Computed values

With PBEsol+SOC, we obtain for L10 CoPt in P4/mmm a net spin moment of 1.07 μB/atom. Experiment gives CoPt (P4/mmm) a net moment of 1.2 μB/atom. With vdW-DF-cx, we obtain for tetragonal MnPt8 in I4/mmm (+6.75% shear strain between [100] and [001]) a net spin moment of 0.48 μB/atom. With r2SCAN+rVV10, we obtain for monoclinic Mn2TaSe6 in C2/m a net spin moment of 0.76 μB/atom. Calculations on Y5Ga3 in P63/mcm with r2SCAN yield a net spin moment of 0.11 μB/atom.